## potassium perchlorate [P2₁/m, #11]
PBE results
computed bandgap energy: 5.5 eV
lab value: KClO4 (Pnma): band gap 6.0 eV (approximate value)

## Ti(SeO3)2 [P-3]
HSE06 results
computed bandgap energy: 3.7 eV

## indium phosphide
revPBE results
computed bandgap energy: 0.8 eV
lab value: band gap 1.34 eV (298 K)

## ordered Si₀.₅Ge₀.₅ [P6̄m2, #187], (101̄0) in-plane biaxial strain of -1.2%
r2SCAN results
computed bandgap energy: 0.4 eV
lab value: Si0.5Ge0.5 (alloy, amorphous): optical gap 1.43 eV (film, hydrogenated a-Si,Ge:H, about 50 at.% Ge, magnetron sputtered, Tauc plot)

## ordered Mg₀.₅Hg₀.₅S [P4̄m2, #115], (001) in-plane biaxial strain of -2%
PBE+D3 results
computed bandgap energy: 1.3 eV

## LiScPb [F-43m]
HSE06 results
computed bandgap energy: 1.1 eV

## NiSbSe [P213]
HSE06 results
computed bandgap energy: 0.0 eV

## RbTl₂AlF₆ [Fm3̄m, #225]
r2SCAN0 results
computed bandgap energy: 6.9 eV

## Ca3AsBr3 [Pm-3m]
HSE06 results
computed bandgap energy: 2.5 eV

## BiMgO₂Br [P2₁/m, #11]
vdW-DF3-opt2 results
computed bandgap energy: 3.3 eV

## Li₂Ba₂LaP₂ [R3̄m, #166]
r2SCAN results
computed bandgap energy: 0.0 eV

## zinc selenide, (001) in-plane biaxial strain of -1.5%
HSE06@PBE results
computed bandgap energy: 2.4 eV
lab value: unstrained ZnSe (F-43m): band gap 2.58 eV (298 K)

## InGaSb2 [Cm]
TPSS results
computed bandgap energy: 0.0 eV
lab value: Ga0.5In0.5Sb (alloy, F-43m): band gap 0.43 eV

## Cs₄Ba₂As₂Te [I4/mmm, #139]
PBE results
computed bandgap energy: 0.8 eV

## magnesium germanium nitride [R3m, #160], (0001) in-plane biaxial strain of +2.4%
r2SCAN results
computed bandgap energy: 0.3 eV
lab value: MgGeN2 (Pna21): band gap 4.28 eV (film, optical transmittance)

## barium iodide [Pmn2₁, #31]
HSE06 results
computed bandgap energy: 4.6 eV

## ordered ZnS₀.₅Te₀.₅ [P4̄m2, #115], under biaxial strain of +3% in the (001) plane, other dimensions fixed
HSEsol results
computed bandgap energy: 1.7 eV
lab value: unstrained ZnS0.5Te0.5 (alloy): band gap 2.36 eV

## Cs2CuPaSe4 [Fddd]
HSE06 results
computed bandgap energy: 2.1 eV

## potassium hexafluoroiodate [R3̄, #148]
HSE06 results
computed bandgap energy: 5.0 eV

## KNa₂Sb [Fm3̄m, #225], at 1.5 GPa
GW (G0W0 from PBE) results
computed bandgap energy: 2.0 eV
lab value: KNa2Sb (cubic, AlCu2Mn type, Fm-3m): band gap 1.0 eV (p-type)

## CaNb₄Fe₈ [P6/mmm, #191]
r2SCAN results
computed bandgap energy: 0.0 eV

## cubic antiperovskite Mg₃AsN
r2SCAN+rVV10 results
computed bandgap energy: 2.0 eV

## wakefieldite (yttrium orthovanadate)
r2SCAN results
computed bandgap energy: 3.3 eV
lab value: band gap 3.8 eV (zircon, single crystal, optical absorption and reflectance)

## Ti₂Zn [R3m, #160]
r2SCAN+D4 results
computed bandgap energy: 0.0 eV

## beta-tin Si [I41/amd]
PBE results
computed bandgap energy: 0.0 eV
lab value: Si (cubic, Fd-3m): band gap 1.11 eV

## ordered ZrSe₁.₅S₁.₅ [Pm, #6]
HSE06+D3 results
computed bandgap energy: 1.4 eV

## YHf₂SbO₈ [P1, #1]
r2SCAN results
computed bandgap energy: 4.1 eV

## Ac₂Ge₂O₇ [Cmc2₁, #36]
r2SCAN results
computed bandgap energy: 2.6 eV

## Hf₂Pb [I4/mmm, #139]
PBEsol results
computed bandgap energy: 0.0 eV

## Zn₂GeSe₄ [P4̄2m, #111]
HSE06 results
computed bandgap energy: 1.7 eV

## Lu3GaZr2F20 [P1]
HSE06 results
computed bandgap energy: 8.4 eV

## LaTiSbO₆ [P312, #149]
DD-r2SCANH with spin-orbit coupling results
computed bandgap energy: 5.6 eV